Calculated properties

According to DFT-r2SCAN, V4InGaN2 [P-6m2] has a formation energy from the elements of -0.78 eV per atom.
According to DFT-HSE06, Mg2SiGeP2As2 [P1] (P1-type order, 58% pairs of dissimilar atoms) has a formation energy from the elements of -0.41 eV per atom.
According to r2SCAN+U, BiFeIn2O6 [R3] has a formation energy from the elements of -1.64 eV per atom.
At the DFT-PBEsol level, WTaMoNi5 [Cm] shows a formation energy from the elements of -0.05 eV per atom.
At the DFT-r2SCAN level, CuAu3Zn6 [P2_1/m] shows a formation energy from the elements of -0.17 eV per atom.
At the DFT-r2SCAN level, NaNpO2(CO3) [Pmn2_1] shows a formation energy from the elements of -2.46 eV per atom. Measurements on it find a formation enthalpy of -1886 kJ/mol (298.15 K, solution calorimetry in 1.00 M HCl).
At the r2SCAN+D3(BJ) level, Cu3ScAl2Se6 [C2] shows a formation energy from the elements of -0.81 eV per atom.
At the PBEsol+D3 level, C18H14O2S2 [P-1] (remark: doubtful: it includes the strain energy of another functional's geometry) shows a formation energy from the elements of 0.03 eV per atom.